First-principles data

compound  symmetry  system  functional  remark  calculated energy band gap [eV]  experiment
CaZr$_4$O$_9$  C2/m  -  HSE06  -  3.46  -
Na$_5$WO$_4$N  Cmc2$_1$  -  HSE06  -  4.73  -
TbNiIrAs$_2$  P4/nmm  -  r²SCAN  4f levels left out  0.00  -
CaBi2Ta2O9  I4/mmm  -  HSE06  -  3.54  -
MgZnCdS$_3$  P1  -  PBEsol  -  2.02  -
BrCl  Cmcm  +1% biaxial strain in the (100) plane, other dimensions held  r²SCAN  -  2.12  -
lithium scandium tetrafluoride (LiScF$_4$)  I4$_1$/a  (001) surface plane, 5.0 Å slab  HSE12s  -  9.90  -
KSbS$_2$  C2/c  under uniaxial strain of +0.75% in the [010] direction  LDA  -  1.42  unstrained KSbS2 (C2/c): band gap = 1.67 eV (polycrystal, 300 K, database entry flagged as not calculated)
Bi2CoMnO6  P21/c  -  r²SCAN+U  -  1.12  -
LaCdInGaAl$_4$  P4mm  -  r²SCAN  -  0.00  -
GeSiO4  P21/c  -  HSE06  -  5.22  -
Li$_3$YB$_2$N$_4$  P$\bar{3}$m1  -  DD-r²SCANH with spin-orbit coupling  -  5.10  -
GaN0.979Sb0.021  P63mc  random alloy  HSE06  -  2.23  -
ordered PtSn$_{0.5}$Si$_{0.5}$S  P2$_1$  -  r²SCAN  -  0.92  -
Sm2(SeO3)3  P-1  -  HSE06  4f levels left out  5.27  -
CdNpI6  P-31m  -  HSE06  -  1.94  -
VWS2Se2  P-3m1  -  r²SCAN+D3(BJ)-ATM  -  0.00  -
Au$_6$Ga$_2$Al  C2/m  -  r²SCAN  -  0.00  -
rock-salt AgCl  Fm-3m  +1.6% uniaxial strain along [111]  HSE06  doubtful: the pseudopotential, basis or grid may have caused an error  1.74  unstrained AgCl (Fm-3m): band gap = 3.2 eV (indirect)
Sc$_2$MoN$_3$  C222  -  HSE06  -  1.12  -
Y$_4$Ge$_2$N  I4/mmm  -  r²SCAN  -  0.00  -
Li$_3$NpTi$_2$Se$_6$  C2/m  -  HSE06  -  0.78  -
Tl5In3Te4  P3m1  -  HSE06  -  0.00  -
Cd$_2$ZnO$_3$  Imm2  -  HSE06  -  1.26  -
AsP  Cmc2$_1$  -  DD-RSH-CAM with spin-orbit coupling  -  0.37  AsP (alloy, Cmce): band gap = 0.23 eV (FTIR absorption)
Cs$_2$HgSeBr$_6$  I4/mmm  -  r²SCAN+rVV10  -  1.22  -
LiMnBi  P4/nmm  -  r²SCAN  not the ground state  0.00  -
InCrVCl$_6$  P312  -  r²SCAN+U+rVV10  -  0.68  -
SnZn3SeTe3  R3m  -  HSE06  -  0.00  -
SrMg$_{30}$FeO$_{32}$  P4/mmm  -  HSE06  -  3.55  -
MgAl$_3$GeN$_5$  Pmn2$_1$  -  DD-r²SCANH with spin-orbit coupling  -  5.85  -
Cs$_2$LiInBr$_6$  R$\bar{3}$m  -  HSE06  -  3.42  -